Simulation summary

Q: What does HSE06 hybrid DFT give for InPd5LaP2 in No. 123?
A: The calculated band-gap energy (incl. SOC) is 0.00 eV.

As measured, Ni0.5Pt0.5 (alloy, Fm-3m) has a saturation moment per atom of 0.22 μB (average moment per atom).
Task: estimate the r²SCAN + spin-orbit coupling result for PtNi in No. 10.
Answer: magnetic polarization J (spin only) 0.53 T

Task: estimate the r²SCAN+rVV10 result for melt-quenched amorphous B37N31C27H5 (2.925 g/cm3) (remark: a learned potential made the glass; the glass is under strong stress; this method failed its lab check; its conductivities tend to be low).
Answer: Allen-Feldman thermal conductivity at 600 K 2.96 W/m·K

Q: What does r2SCAN meta-GGA give for Pd6Sb2Se in No. 189?
A: The formation energy is -0.32 eV per atom.

Q: What does r²SCAN+rVV10 give for Sn3As2S6 in No. 147?
A: The energy separation between the two highest valence bands is 1.19 eV.

Q: What does HISS give for HgCu2GeS2Te2 in No. 5 (+2% biaxial strain in the (010) plane, other dimensions held)?
A: The calculated band gap is 1.11 eV.

Q: What does r2SCAN meta-GGA give for Cu4HfSc2Si4 in No. 71?
A: The color coordinate L* is 76, the color coordinate a* is -3, the CIE 1976 b* coordinate is 1 and the C* value in CIELAB color space is 3.

Q: What does vdW-DF3-opt2 give for PbCO2Cl in No. 12 (+1% biaxial strain in the (010) plane)?
A: The calculated band gap is 2.91 eV.

Q: What does HSE06 hybrid DFT give for Be(OH)2 in P212121?
A: The calculated band gap is 7.48 eV.

Task: estimate the r2SCAN meta-GGA result for ZnNi2 in No. 10.
Answer: g(EF) 0.74 per eV per atom

Q: What does r2SCAN meta-GGA give for Co17Hf2 in No. 166?
A: The Vzz(Hf) is 13.7 ×10²¹ V/m², the quadrupole asymmetry parameter for hafnium is 0.00, the unsigned quadrupole coupling constant (QCC) of Hf is 1115 MHz and the highest NQR transition frequency for Hf is 239 MHz.

Task: estimate the r2SCAN meta-GGA result for Co3La4C5 in No. 12.
Answer: elastic constant C44 21.7 GPa, elastic constant C55 54.5 GPa, elastic constant C66 19.0 GPa, elastic constant C15 -16.4 GPa, elastic constant C25 11.6 GPa and elastic constant C35 4.8 GPa

Q: What does r2SCAN meta-GGA give for Ni3Ir3Mo4 in No. 156 (remark: doubtful)?
A: The formation energy is 0.10 eV per atom.

Task: estimate the r²SCAN+U and HSE06 result for Fe2YBa3O9 in No. 156.
Answer: maximum longitudinal piezoelectric stress coefficient 0.41 C/m2, maximum longitudinal piezoelectric coefficient d33* 2.3 pC/N, maximum shear piezoelectric charge constant 3.5 pC/N, absolute hydrostatic piezoelectric constant dh 3.5 pC/N, largest longitudinal piezoelectric voltage constant 10.5 mV m/N and maximum piezoelectric coupling k² for the thickness mode 0.4 %

Q: What does r2SCAN meta-GGA give for Zn2Co4Mn2C in No. 139?
A: The average interband ε₂ between 800 and 2500 nm is 32.

Q: What does r²SCAN with HSE06 band edges give for Si(Al) in Al4BaO7 in No. 31 (site 4b at 0.12 0.68 0.48, in the growth that favours it most)?
A: The energy of formation for net charge +1 with the electron chemical potential at the VBM is -4.22 eV and the energy of formation for net charge -1 with the electron chemical potential at the VBM is 7.18 eV.

Task: estimate the r²SCAN+rVV10 result for CdCs2Br3Cl in No. 71.
Answer: Vzz(Cl) 11.4 ×10²¹ V/m², quadrupole asymmetry parameter for chlorine 0.12, unsigned quadrupole coupling constant (QCC) of Cl 22.6 MHz and highest NQR transition frequency for Cl 11.3 MHz

Q: What does r2SCAN meta-GGA give for Lu2Sc3In2N7 in R3m?
A: The wavenumber of the lowest-lying optical phonon at the Brillouin zone centre (negative if imaginary) is 52.22 cm^-1, the average electronic part of the relative permittivity is 8.632 and the directionally averaged long-wavelength refractive index is 2.938.

Task: estimate the r²SCAN+rVV10 result for Be3MgTe2Se2 in No. 31.
Answer: net magnetization 0.00 Bohr magnetons per atom

Task: estimate the r²SCAN + spin-orbit coupling result for mobile electrons in ScRb2Si4O10F in No. 87.
Answer: S (900 K, doping 1e+18 cm⁻³) -591 uV/K, S (900 K, doping 1e+19 cm⁻³) -395 uV/K, S (900 K, doping 1e+20 cm⁻³) -216 uV/K and S (900 K, doping 1e+21 cm⁻³) -111 uV/K

Q: What does r2SCAN meta-GGA give for Yb3Ge5 in No. 189?
A: The real part of the dielectric function at 633 nm is 9.5 and the Im(ε) at 633 nm is 20.

Task: estimate the r2SCAN meta-GGA result for CrNa2Se3 in No. 12.
Answer: closest Cr–Se contact distance 2.53 Å and closest Na–Se contact distance 2.81 Å

Q: What does r2SCAN meta-GGA give for HfZr3O8 in I-42m (at 300 K)?
A: The a-axis phonon thermal conductivity κph is 3.9 W/m·K, the κL along b is 3.9 W/m·K and the κph ∥ c is 3.0 W/m·K.

Task: estimate the r2SCAN meta-GGA result for PuGe2 in No. 141.
Answer: ρλ product along the least favorable axis 38.0 ×10⁻¹⁶ Ω m²